Simulation summary

crystal & space group & system & theory & remark & result & experimental value \\
\hline
CuCl2 & C2/c & - & r²SCAN+rVV10 & - & max. AM spin splitting 0.15 eV; avg. altermagnetic splitting ΔE_avg 0.022 eV; E(lowest non-altermagnetic order) − E(lowest altermagnetic order) 2.3 meV per magnetic atom & - \\
LiNaO2 & P6_3/mmc & - & r²SCAN, of the electrons alone, at long wavelengths & - & optical index n 1.588; birefringence Δn 0.144 & - \\
AlBN2 & Pm & +1.8% shear strain between [010] and [100] & rev-vdW-DF2 & - & compression modulus 137 GPa & - \\
Na3AsS4 & Pmn21 & - & PBEsol & - & net magnetization 0.00 μ_B/atom & - \\
Cu3Au-type Au3Li & - & - & r2SCAN & - & theoretical density 15.23 g/cm^3; cohesive energy Ec 3.33 eV per atom; DOS(EF) 0.29 per eV per atom & - \\
spinel Mn2MgO4 & I4_1/amd & - & PBE+U & - & E_f -2.26 eV per atom & - \\
rocksalt CsF & - & - & PBEsol & - & cell length a 5.957 Å; theoretical density 4.773 g/cm^3; average nearest-neighbor distance ⟨dNN⟩ 2.979 Å; average distance between Cs and its 6 nearest neighbours 2.979 Å & a = 6.008 Å, density = 4.64 g/cm³ (single crystal) \\
SnSi4C5 & P3m1 & - & PBEsol & - & lowest zone-centre optic mode frequency (negative when imaginary) 99.74 1/cm & - \\
Ag4KSb2 & R-3m & - & r²SCAN, from the Fermi surface & - & average plasma frequency 3.73 eV & - \\
GaBP2 & P3m1 & - & r2SCAN & - & lowest zone-centre optic mode frequency (negative when imaginary) 116.0 1/cm & - \\
rutile-type VF2 & - & - & r²SCAN+U+rVV10 & - & E_f -3.00 eV per atom & - \\
SnCa3Te4 & R-3m & - & r2SCAN & - & theoretical density 4.76 g/cm^3; energy relative to competing phases 25 meV atom⁻¹; cohesive energy Ec 3.81 eV per atom & - \\
FeCoCsO4 & P312 & - & r²SCAN+U & - & highest magnetic moment on any atom 3.55 μ_B; saturation magnetic polarisation Js 0.00 T; energy advantage of parallel spin alignment over the best alternative arrangement -564 meV per magnetic atom & - \\
Nb8Ti5Sc3 & Pm-3m & - & r2SCAN & - & volume 18.5 Å^3/atom & - \\
Mo3Cs2O10 & C2/c & - & r2SCAN & - & volume 19.5 Å^3/atom & - \\
(11-20)-oriented GaAuMg2Li4 surface & R3m & 4.6 Å film & PBE & - & vacuum work function 3.30 eV & - \\
FeNbP & Pnma & - & r2SCAN & - & E_f -0.79 eV per atom & - \\
PdCo2Ti & P4/mmm & kelvin: 600 & PBEsol+DMFT at 600 K, paramagnetic & - & charge gap of the paramagnetic DMFT solution 0.0 eV & - \\
Al2O3 & R3m & +2.4% uniaxial strain along [0001] & HSE06@PBE & - & calculated Eg 5.68 eV & unstrained Al2O3 (phase not stated): band gap = 8.8 eV \\
Cr2UO6 & Fddd & - & r²SCAN+rVV10 & - & net magnetization 0.00 μ_B/atom & - \\
Cs6PtS2 & P-3m1 & - & r²SCAN+rVV10 & - & volume 43.4 Å^3/atom & - \\
Pd3PtZr4Si2Ge2 & Pm & - & PBE & - & average distance between Si and its 9 nearest neighbours 2.685 Å; average distance between Ge and its 9 nearest neighbours 2.724 Å & - \\
NaNiF4 & I4/mcm & - & r²SCAN+U & - & theoretical density 3.76 g/cm^3; energy relative to competing phases 89 meV atom⁻¹ & - \\
PtK2P2 & Cmcm & - & r²SCAN+rVV10 & - & theoretical density 4.17 g/cm^3; cohesive energy Ec 3.40 eV per atom; DOS(EF) 0.384 per eV per atom & - \\
tetragonal BaO2 & I4/mmm & - & PBEsol & without LO-TO splitting & top zone-centre optical mode 919 1/cm & highest zone-centre phonon = 843 cm⁻¹ (powder, Raman) \\
rocksalt HfC & - & - & PET-OMAD-S (machine-learned potential) & - & volume 12.2 Å^3/atom & - \\
InScN2 & I-42d & - & PBEsol & - & hole effective mass (harmonic mean over directions) 1.642 m_e; arithmetic mean of the Voigt and Reuss shear moduli 43.84 GPa; modulus of elasticity (Hill average) 119.2 GPa; elastic modulus C11 171.8 GPa; elastic modulus C12 122.6 GPa & - \\
dyscrasite (Ag3Sb) & Pmm2 & - & LDA & - & calculated Eg 0.00 eV & Ag3Sb (phase not stated): band gap = 0 eV (metallic, no gap) \\
Ni2P2O7 & P-31m & - & r2SCAN & - & theoretical density 3.77 g/cm^3; cohesive energy Ec 5.24 eV per atom & Ni2P2O7 (β, C2/m): density = 4.1698 g/cm³ (single crystal, 853 K, X-ray density, high-temperature Weissenberg X-ray) \\
Bi2AuTm3Nd3 & P-62m & - & r2SCAN & - & volume 29.5 Å^3/atom & - \\
AlSb & F-43m & +0.5% biaxial strain in the (001) plane & PBEsol & - & volume 29.3 Å^3/atom & unstrained AlSb (F-43m): volume = 28.86 Å³/atom (diffraction) \\
YAsOSe2 & P2/c & - & DD-r²SCANH with spin-orbit coupling & - & lowest direct band-to-band transition energy minus band gap in DD-r2SCANH 0.00 eV & - \\